According to r2SCAN+rVV10, a film of I41/amd ThSiO4(110) on Pna21 CdP2(010) has a work of separation W_sep of 0.552 J/m2, a minimum distance across the interface d_min of 1.72 Å and an interface dipole of -0.0545 eV.
According to r2SCAN+rVV10, amorphous Si0.61H0.16B0.15O0.08 (2.380 g/cc) (remark: a learned potential made the glass) has an elastic modulus of 116.033 GPa, a mean coordination number ⟨r⟩ of 4.023, a bond length (mean) of 2.158 Å, a formation energy E_f of -0.073 eV atom⁻¹ and a pressure P of 3.546 GPa.
According to HSE06, CrF2 in P21/c has a cell volume per atom of 13.4 Å³/atom. When it is measured, the volume is 12.96 Å³/atom (diffraction).
At the r2SCAN with HSE06 band edges level, Zr_{i} in HfZr3O8 in P1 (remark: further charges may be stable) shows an E(2+/4+) - E_VBM of 3.37 eV, an E_CBM - E(2+/4+) of 2.17 eV, an E(1+/2+) - E_VBM of 3.63 eV, an E_CBM - E(1+/2+) of 1.91 eV, an E(0/1+) - E_VBM of 3.97 eV and an E_CBM - E(0/1+) of 1.57 eV.
At the r2SCAN+rVV10 level, Rb3SrCd2Cl9 in P-3m1 shows a mean Bader atomic volume of rubidium of 31.4 Å³, a mean Bader atomic volume of strontium of 17.5 Å³, a mean Bader atomic volume of cadmium of 15.2 Å³ and a mean Bader atomic volume of chlorine of 34.1 Å³.
At the HSE06 level, CsIn2Sn2Br7 in Imm2 shows a calculated direct band gap of 1.84 eV, a calculated band-gap energy (incl. SOC) of 1.68 eV and a calculated smallest direct gap including spin–orbit coupling (SOC) of 1.68 eV.
According to r2SCAN with HSE06 band edges, AuSn deposited on Si(111) (remark: this method failed its lab check) has an n-type Schottky barrier height of 0.82 eV and a p-type Schottky barrier height of 0.30 eV.
According to r2SCAN+rVV10 with HSE06 band edges, monolayer ZrSeS stacked on monolayer MoTeSe (remark: this method failed a lab check: barrier for holes) has a ΔE_v (MoTeSe relative to ZrSeS) of 0.441 eV.
At the PET-OMat-S+D3(BJ) (machine-learned potential) level, coesite (silica) ((010) in-plane biaxial strain of -1%) shows a cell volume per atom of 11.4 Å³/atom. Experiment gives unstrained SiO2 (C2/c) a volume of 11.38 Å³/atom (diffraction).
At the r2SCAN level, AgAl7 in R-3m shows an elastic constant C11 of 150 GPa, an elastic constant C12 of 66.7 GPa, an elastic constant C13 of 69.9 GPa, an elastic constant C33 of 154 GPa, an elastic constant C44 of 43.5 GPa and an elastic constant C14 of 1.2 GPa.
At the r2SCAN+U level, trirutile iron tellurate (temperature: 300 K) shows a third-order force as a percentage of the second-order force for classical thermal displacements of 13, a 4ph percentage of the scattering rate of heat-carrying modes of 3 and a tunnelling contribution as a percentage of thermal conductivity of 2.
At the PBE+D3 level, marcasite iron ditelluride shows a net spin moment of 0.00 Bohr magnetons per atom.